Calculated properties

With HSE06, we obtain for VNbSc2O7 (space group Cm) a computed band gap of 3.03 eV.

With r²SCAN+rVV10, we obtain for VPbO3Cl (space group Pnma) an energy above hull of 0.0 meV/atom, a cohesive energy of 5.12 eV/atom, a density of 6.08 g/cm³ and a formation energy with spin-orbit coupling of -2.080 eV/atom.

Calculations on BaNi2SbAs (space group I4mm) with r2SCAN yield a field gradient Vzz (As) of 6.88 ×10²¹ V/m², a field gradient's asymmetry (As) of 0.00, a quadrupole coupling size (As) of 51.7 MHz and a highest NQR line (As) of 25.9 MHz.

Calculations on Zn4AuSc5 (space group P4/mmm) with r2SCAN yield an absorption of a small sphere in water (400 to 700 nm) of 19 μm²/μm³ and an absorption of a small sphere in water (700 to 1350 nm) of 7.9 μm²/μm³.

With r²SCAN+rVV10, we obtain for Re2O4Cl5 (space group P1) a formation energy of -1.25 eV per atom.

Calculations on lambda-lanthanum borate with r²SCAN+rVV10 yield a net magnetic moment of 0.00 μB per atom.

With r2SCAN, we obtain for Au2CuMg3 (space group Cmmm) a reflectance (450 nm) of 85 %, a reflectance (550 nm) of 86 %, a reflectance (633 nm) of 85 % and a reflectance (650 nm) of 84 %.

Calculations on O on F's site in Rb2ThF6 (space group P-62m) (site 3f at 0.22 0 0, in the growth that favours it most) with r²SCAN with HSE06 band edges yield a formation energy with Fermi level at valence band top (charge 0) of 1.65 eV and a formation energy with Fermi level at valence band top (charge -1) of 5.56 eV.

Calculations on GaFeTa (space group P-62m) with r2SCAN yield a largest spin moment within a sphere of 1.91 μB.

Calculations on neodymium metaphosphate (space group C2221) with HSE06 yield a formation energy of -2.63 eV per atom.

Calculations on Pd2CaNaSi (space group C2) with LDA yield a net magnetic moment of 0.00 μB per atom.

With r²SCAN with HSE06 band edges, we obtain for interstitial H in Ga5P3Se3 (space group Pmm2) (in the growth that favours it most) a formation energy with Fermi level in mid gap of 1.13 eV.

Calculations on K3BrCl2 (space group Immm) with HSE06 yield a computed band gap of 6.01 eV.

With r²SCAN+rVV10, we obtain for C4H12F6N10Si (space group P-1) a mean Bader basin volume (Si) of 2.3 Å³, a mean Bader basin volume (C) of 4.4 Å³, a mean Bader basin volume (N) of 14.8 Å³, a mean Bader basin volume (H) of 2.5 Å³ and a mean Bader basin volume (F) of 14.4 Å³.

Experiment gives BaSe3 (P-421m) a smallest direct gap of 1.7 eV (powder, optical absorption edge). With HSE06, we obtain for barium triselenide (space group Cmcm) a computed smallest direct gap of 1.068 eV.

With r²SCAN+rVV10, we obtain for AmCuRbS3 (space group Cmcm) a sizes of spin moments (with spin-orbit coupling, Cu) of 0.21 μB, a sizes of spin moments (with spin-orbit coupling, Am) of 5.31 μB and a sizes of spin moments (with spin-orbit coupling, S) of 0.15 μB.

Calculations on anti-CdI2-type dititanium oxide (under uniaxial strain of +2% in the [1-100] direction, other dimensions fixed) with r²SCAN+D3(BJ)-ATM yield a density of states within about 0.2 eV of the Fermi level of 0.324 states/eV per atom, a mean Fermi velocity of 4.193 10⁵ m/s, an energy relative to the unstrained cell of 5.330 meV/atom and a uniaxial stress, positive in tension of 6.988 GPa.

Calculations on ZnTa2Zr (space group Pmma) with r2SCAN yield a density of 11.78 g/cm³, an energy above competing phases of 66 meV/atom, a cohesive energy of 5.87 eV/atom and a states at Fermi level of 1.03 per eV per atom.

With r2SCAN, we obtain for In3PtNa4O8 (space group C2/m) a net magnetic moment of 0.00 μB per atom.

Calculations on HfU3Tl2O12 (space group R-3m) with r2SCAN yield a computed least direct gap of 2.16 eV and a computed band gap with spin-orbit coupling of 1.57 eV.

With PBEsol, we obtain for GaLaCaS4 (space group P21/m) a mean electron effective mass of 0.50 electron masses.

Measurements on BaTi4O9 (Pmmn) find a band gap of 3.7 eV. Calculations on barium tetratitanate (space group Pmmn) with PBEsol yield a computed band gap of 2.82 eV.

With HSE06, we obtain for Ir5Ta (space group Cmmm) (-0.75% equibiaxial strain in (001)) a lowest optical phonon at the zone centre (negative if imaginary) of 116.3 cm⁻¹.

With r²SCAN + SOC, we obtain for Hg3Se2S (space group Cc) (remark: The undoped crystal's own electrons and holes change the coefficient by 10 μV/K or more up to 10¹⁹ per cm³ at 300 K, up to 10²⁰ at 600 K and up to 10²⁰ at 900 K, and the second set's often at heavier doping and lower temperature too. Those values, of which some even have their sign reversed, hang on the gap, and on giving electrons and holes the same relaxation time. r2SCAN can close a real gap. HSE06 gives these bands no gap) a undoped conductivity over relaxation time (300 K) of 0.88 ×10¹⁸ per Ω m s, a undoped conductivity over relaxation time (600 K) of 2.3 ×10¹⁸ per Ω m s and a undoped conductivity over relaxation time (900 K) of 4.1 ×10¹⁸ per Ω m s.

Calculations on C10H8Br2Cl2Sb2Pt (space group P-1) with rVV10 yield a computed band gap of 0.32 eV.

Calculations on BaSrCu2S2F2 (space group P4mm) with HSE06 yield a computed band gap of 2.88 eV.

Calculations on Ru2Ga2Cu3CaO12 (space group Pn-3) with r²SCAN+U yield a field gradient's asymmetry (Ga) of 0.00, a quadrupole coupling size (Ga) of 2.10 MHz, a highest NQR line (Ga) of 1.05 MHz, a field gradient Vzz (Ru) of -0.90 ×10²¹ V/m², a field gradient's asymmetry (Ru) of 0.00 and a quadrupole coupling size (Ru) of 10.0 MHz.

Calculations on IrSbTe (space group P213) with PBEsol yield a formation energy of -0.42 eV per atom.

Calculations on MgY2Sr (space group P4mm) with r2SCAN yield an electrons per atom (filled shells, Y 4d) of 2.2 and a band centre from the Fermi level (filled shells, Y 4d) of -0.95 eV.

Calculations on EuKGeSe4 (space group P21/m) with r²SCAN+rVV10 yield a net magnetic moment of 0.00 μB per atom.

With r2SCAN, we obtain for Hf4C2SbAs (space group P-6m2) a states at Fermi level with spin-orbit coupling of 0.56 per eV per atom.

With r2SCAN, we obtain for BaSi6N8 (space group Imm2) a shear modulus of 115 GPa, a Young's modulus of 282 GPa, a Poisson ratio of 0.23, a density of 3.86 g/cm³, a hydrostatic bulk modulus of 171 GPa and a universal anisotropy index of 0.27.